Calculated properties

MoTe2 (P63mc) was studied in rVV10 (remark: without LO-TO splitting), where its highest-frequency Γ mode without LO–TO splitting equals 273 cm-1. As measured, MoTe2 (P63/mmc) has a highest zone-centre phonon of 290 cm⁻¹ (micro-Raman).
CsRbSn2O3 (R-3m) ((10-10) biaxial strain, ε∥ = -2.4%, ε⊥ = 0) was studied in DFT (r2SCAN) (remark: without LO-TO splitting), where its highest-frequency Γ mode without LO–TO splitting equals 714 cm-1.
Within rVV10, trigonal Se (P3121) (biaxial ε∥ = -1.5%, (10-10) plane) (remark: without LO-TO splitting) is found to have a highest-frequency Γ mode without LO–TO splitting of 198 cm-1. Experimentally, unstrained Se (trigonal selenium, P3121) has a highest zone-centre phonon of 237 cm⁻¹ (single crystal, A1, Raman).
Within DFT-PBEsol, Fe5Pt4Ni (P4/mmm) (remark: without LO-TO splitting) is found to have a highest-frequency Γ mode without LO–TO splitting of 279 cm-1.
KPSSe2 (Immm) was studied in PET-OMAD-S (machine-learned potential) (remark: without LO-TO splitting), where its highest-frequency Γ mode without LO–TO splitting equals 506 cm-1.
Within DFT-PBEsol, MgNiTh2N4 (Pmm2) (remark: without LO-TO splitting) is found to have a highest-frequency Γ mode without LO–TO splitting of 611 cm-1.
Ba3Mn2S6 (I4/mmm) was studied in DFT (r2SCAN) (remark: without LO-TO splitting), where its highest-frequency Γ mode without LO–TO splitting equals 342 cm-1.
Within SOGGA11, HfMnIrRh (F-43m) (remark: without LO-TO splitting) is found to have a highest-frequency Γ mode without LO–TO splitting of 198 cm-1.
Within DFT-PBEsol, AuGaS2 (I-42d) (remark: without LO-TO splitting) is found to have a highest-frequency Γ mode without LO–TO splitting of 347 cm-1.
NiCu3Al2 (P-3m1) was studied in vdW-DF-cx (remark: without LO-TO splitting), where its highest-frequency Γ mode without LO–TO splitting equals 332 cm-1.
CuCrO2 (R-3m) was studied in r²SCAN+U (remark: without LO-TO splitting), where its highest-frequency Γ mode without LO–TO splitting equals 703 cm-1. When CuCrO2 (R-3m) is measured, the highest zone-centre phonon is 702.7 cm⁻¹ (3-layer polytype, powder, Raman).
Within DFT-PBEsol, B2Sc3N4P (I-4m2) (remark: without LO-TO splitting) is found to have a highest-frequency Γ mode without LO–TO splitting of 791 cm-1.
Tb7MnBr12 (R-3) was studied in r²SCAN+rVV10 (remark: without LO-TO splitting), where its highest-frequency Γ mode without LO–TO splitting equals 222 cm-1.
GeBi2S2Te2 (Pmm2) was studied in PET-OMat-S (machine-learned potential) (remark: without LO-TO splitting), where its highest-frequency Γ mode without LO–TO splitting equals 316 cm-1.
Within DFT (r2SCAN), Na2PtS2 (Cmc21) (remark: without LO-TO splitting) is found to have a highest-frequency Γ mode without LO–TO splitting of 356 cm-1.
Ti2Co (I4/mmm) (P = 4 GPa) was studied in DFT-PBEsol (remark: without LO-TO splitting), where its highest-frequency Γ mode without LO–TO splitting equals 343 cm-1.